Computed values

NaBeAsO4 (space group R-3m) by r²SCAN+rVV10 -> ρ 3.23 g/cm3, crystal binding energy relative to isolated atoms 4.84 eV/atom
hexagonal LiTh2Co3 intermetallic (space group P63/mmc, hexagonal) by DFT (r2SCAN) -> ρ 10.48 g/cm3, formation energy with respect to competing phases 202 meV atom⁻¹, crystal binding energy relative to isolated atoms 4.52 eV/atom, DOS at E_F 0.84 per eV per atom
cubic LiMgTl2 intermetallic (space group Fm-3m, cubic) by DFT (PBEsol) -> ρ 8.21 g/cm3, DOS at E_F 0.43 per eV per atom
θ-aluminium oxide, +1.6% biaxial strain parallel to (001) by HSE06@PBE -> theoretical energy band gap 6.3 eV [experiment: unstrained Al2O3 (θ, C2/m): band gap = 7.4 eV]
tetragonal ordered Mg0.5Zn0.5Te (space group P-4m2, tetragonal) by DFT (PBE) -> hole eff. mass (directional harmonic avg.) 0.293 m0
SrAgGe (space group P63/mmc) by DFT (r2SCAN) -> ρ 5.78 g/cm3, crystal binding energy relative to isolated atoms 3.31 eV/atom, DOS at E_F 0.54 per eV per atom
rhombohedral Na7Zn2Te (sodium zinc telluride) (space group R3m, rhombohedral) by DFT (PBE) -> volume per atom 30 A^3/atom
tetragonal KRuP (potassium ruthenium phosphide) (space group P4/nmm, tetragonal) by DFT (PBEsol) -> maximum-to-minimum directional resistivity ratio 2.95, ρ_ph(300 K) along the most conductive axis 20.07 μΩ cm, line resistivity at 8 nm linewidth and 300 K (square cross-section) 44.1 μΩ cm, Drude transport lifetime τ_tr at T = 300 K 30.4 fs, plasma frequency (PBEsol) 2.50 eV, phonon contribution to the electrical resistivity at 77 K (Ziman formula) 3.23 μΩ cm
cubic lithium orthothiophosphate (Li3PS4) (space group I-43m, cubic) by r²SCAN+rVV10 -> magnetization M 0.0 μB per atom
tetragonal GaBAs2 (space group P-4m2, tetragonal), -1.2% biaxial strain parallel to (001) by DFT (PBEsol) -> bulk modulus B_0 104 GPa
tetragonal LiBaSn3 intermetallic (space group I4mm, tetragonal) by DFT (r2SCAN) -> ρ 5.76 g/cm3, formation energy with respect to competing phases 27 meV atom⁻¹, crystal binding energy relative to isolated atoms 3.20 eV/atom, DOS at E_F 0.23 per eV per atom
trigonal ZrPI (space group P3m1, trigonal), two-dimensional structure, 1 monolayer by DFT-LDA -> cleavage energy 0.3 J/m^2
rhombohedral barium titanium oxide (space group R3m, rhombohedral), at p = 2.5 GPa by hybrid DFT (HSE06) -> theoretical minimum direct energy gap 3.760 eV [experiment: BaTiO3 (tetragonal, P4mm) at ambient pressure: smallest direct gap = 3.13 eV (single crystal, 298 K, from k^2 extrapolation, optical absorption edge)]
trigonal SrMnIrO6 (strontium manganese iridium oxide) (space group P312, trigonal), transition: Néel by PBE force theorem -> Curie–Weiss temperature from the magnetic force theorem -495 K, magnon bandwidth from the magnetic force theorem 222 meV, force-theorem magnon velocity 16.2 km s⁻¹
BaFe2Se4 (space group I4/m) by DFT (r2SCAN) -> maximum local moment m_max 3.27 μB, net magnetization 0.00 T [experiment: ordered moment = 2.09 μB (for Fe, 2 K, neutron powder diffraction)]
orthorhombic La2NiO4 (lanthanum nickel oxide) (space group Fmmm, orthorhombic), +4.5% [110]/[001] shear strain by DFT (PBE) -> mean NN distance 2.139 Å, shortest La nearest-neighbour distance 2.332 Å, longest La bond length in the first coordination shell 2.854 Å
tetragonal ordered Sc0.5In0.5N (space group P-4m2, tetragonal), uniaxially strained by -1.2% along [001] by r²SCANh -> theoretical energy band gap 2.4 eV
trigonal PbMg2N2 (lead magnesium nitride) (space group P-3m1, trigonal) by DFT (PBEsol) -> lowest ω_opt(Γ) (< 0 if imaginary) 63.65 cm^-1
SiO2 (space group P6322), -1.5% biaxial strain in the (11-20) plane by PBE+D3 (remark: doubtful: the cell may not be fully relaxed) -> theoretical minimum direct energy gap 5.522 eV [experiment: unstrained SiO2 (P42/mnm): optical gap = 8.75 eV (single crystal, 290 K, optical absorption threshold)]
hexagonal CaZn5 intermetallic (space group P6/mmm, hexagonal) by DFT (r2SCAN) -> ρ 5.98 g/cm3, formation energy with respect to competing phases -20 meV atom⁻¹, DOS at E_F 0.30 per eV per atom
rhombohedral Mg3In2 intermetallic (space group R-3m, rhombohedral) by DFT (PBE) -> DOS within ~0.2 eV of E_F 0.469 states/eV per atom
fluorite-type PtGa2, +1% biaxial strain parallel to (110) by DFT (PBEsol) -> ρ 10.65 g/cm3, mean NN distance 2.565 Å, shortest Pt nearest-neighbour distance 2.565 Å, longest Pt bond length in the first coordination shell 2.573 Å, strain perpendicular to the (110) plane -1.502 %
orthorhombic AgClF (space group Cmmm, orthorhombic) by DFT (r2SCAN) (remark: the magnetic order is undecided) -> magnetization M 0.3 μB per atom
AlPO4 (space group Cmcm) by DFT (r2SCAN) -> ρ 3.51 g/cm3, formation energy with respect to competing phases 56 meV atom⁻¹, crystal binding energy relative to isolated atoms 5.85 eV/atom [experiment: AlPO4 (berlinite (trigonal), P3121): density = 2.62 g/cm³ (from lattice parameters)]